Computed values

Ga4SbAs3 [P-43m]; PET-OMAD-S (machine-learned potential); lowest zone-center optical phonon frequency (negative if imaginary): 68.75 cm-1; orientation-averaged linear thermal expansion coefficient αL(300 K): 6.665 10⁻⁶/K; Grüneisen coefficient at a temperature of 300 K: 0.740; Cp at room temperature: 188.56 J/(mol K); 298.15 K entropy: 278.32 J/(mol K)
LaRu2P2 [I4/mmm]; GGA-PBEsol; lowest zone-center optical phonon frequency (negative if imaginary): 100.9 cm-1; orientation-averaged linear thermal expansion coefficient αL(300 K): 7.391 10⁻⁶/K; Grüneisen coefficient at a temperature of 300 K: 1.048; Cp at room temperature: 113.90 J/(mol K); 298.15 K entropy: 147.40 J/(mol K)
fergusonite lanthanum orthoniobate (LaNbO4); GGA-PBEsol; lowest zone-center optical phonon frequency (negative if imaginary): 112.3 cm-1; orientation-averaged linear thermal expansion coefficient αL(300 K): 10.85 10⁻⁶/K; Grüneisen coefficient at a temperature of 300 K: 1.710; Cp at room temperature: 119.04 J/(mol K); 298.15 K entropy: 124.26 J/(mol K); vs observed: linear thermal expansion coefficient = 15 10⁻⁶/K (monoclinic fergusonite-type, average below the monoclinic-tetragonal transition)
RbPH2 [P2_1/m], element: Rb; PBEsol, harmonic; ω_upper/ω_lower for the first phonon band gap (PBEsol, 1 if none): 1.16; phonon zero-point energy (ZPE) with the PBEsol functional: 106.2 meV per atom; S_vib (298 K, PBEsol): 124.0 J/(mol K); isochoric heat capacity at T = 298 K from harmonic lattice dynamics (DFT-PBEsol): 72.0 J/(mol K); phonon band centre of the Rb sublattice (DFT-PBEsol): 60 cm-1; Rb RMS thermal displacement per Cartesian direction at 298 K from PBEsol: 0.199 Å
KAgSe [P2_13], element: K; a learned potential, harmonic, on a structure that the potential relaxed and DFT didn't; first phononic band gap edge ratio from a machine-learned interatomic potential (upper/lower, 1 when there is no gap): 1.17; vibrational zero-point energy calculated with a machine learning force field: 20.1 meV per atom; harmonic lattice entropy at 298 K from ML force field phonons: 136.2 J/(mol K); K phonon band center (MLIP): 112 cm-1; MLIP-predicted per-axis RMS thermal displacement of K atoms at 298 K: 0.173 Å
BaSnH [Cmcm]; PBEsol, harmonic, at constant volume; isochoric heat capacity at T = 298 K from harmonic lattice dynamics (DFT-PBEsol): 59.1 J/(mol K)
Ca2Ir3Al9 [Cmcm]; r2SCAN, quasi-harmonic to first order, at constant pressure, with the electrons' part, if any; r2SCAN isobaric heat capacity at room temperature: 319 J/(mol K)
α-iron sesquioxide (Fe2O3) [R-3c]; PET-OMat, harmonic (on a structure that the potential relaxed and DFT didn't); first phononic band gap edge ratio from a machine-learned interatomic potential (upper/lower, 1 when there is no gap): 1; vibrational zero-point energy calculated with a machine learning force field: 64.1 meV per atom; harmonic lattice entropy at 298 K from ML force field phonons: 89.5 J/(mol K); harmonic heat capacity at 298 K by a learned potential: 98.0 J/(mol K); vs observed: standard entropy = 90 J/(mol K) (hematite, 298 K), heat capacity = 103.9 J/(mol K) (hematite, 298 K)
RbSrCaCl5 [Ima2]; r2SCAN+rVV10, harmonic; ratio of upper to lower edge energy of the lowest-energy phonon gap with the r2SCAN meta-GGA (taken as 1 if gapless): 1; phonon zero-point energy computed with the r2SCAN functional: 25.9 meV per atom; vibrational contribution to the entropy at 298 K using the r²SCAN functional: 305.6 J/(mol K)
LaOs2Si2 [I4/mmm]; GGA-PBEsol; lowest zone-center optical phonon frequency (negative if imaginary): 118.8 cm-1; orientation-averaged linear thermal expansion coefficient αL(300 K): 6.660 10⁻⁶/K; Grüneisen coefficient at a temperature of 300 K: 1.408; Cp at room temperature: 114.00 J/(mol K); 298.15 K entropy: 150.65 J/(mol K)
Rb3AuGe4 [Pmmn], temperature: 300; PET-OMAD, anharmonic (SCPH), at 300 K, on a structure that the potential relaxed and DFT didn't; volume at room temperature from SCPH with a machine-learned potential: 33.05 A^3/atom; SCPH vibrational entropy S_vib at room temperature (MLIP): 384.0 J/(mol K); vs observed: volume = 32.68 Å³/atom (diffraction)
Cs3RbPd2C4 [Cm]; GGA-PBEsol; orientation-averaged linear thermal expansion coefficient αL(300 K): 20.31 10⁻⁶/K; Grüneisen coefficient at a temperature of 300 K: 1.198; Cp at room temperature: 216.2 J/(mol K); 298.15 K entropy: 381.5 J/(mol K)
LiNi3O4 [C2/m]; r2SCAN+U, harmonic, at constant volume; CV at 298 K (harmonic, r²SCAN+U): 156.0 J/(mol K)
orthorhombic indium orthovanadate (InVO4); PET-OMAD, quasi-harmonic to first order, at constant pressure (on a structure that the potential relaxed and DFT didn't); heat capacity at constant pressure at 300 K by a learned potential: 112.2 J/(mol K)
Hf2TcIr [Fm-3m]; r2SCAN, harmonic, at constant volume; harmonic vibrational heat capacity at 298 K calculated with r2SCAN: 95.2 J/(mol K)
LiTlO2 [I4_1/amd]; r2SCAN, harmonic; ratio of upper to lower edge energy of the lowest-energy phonon gap with the r2SCAN meta-GGA (taken as 1 if gapless): 1; phonon zero-point energy computed with the r2SCAN functional: 44.0 meV per atom; vibrational contribution to the entropy at 298 K using the r²SCAN functional: 118.4 J/(mol K)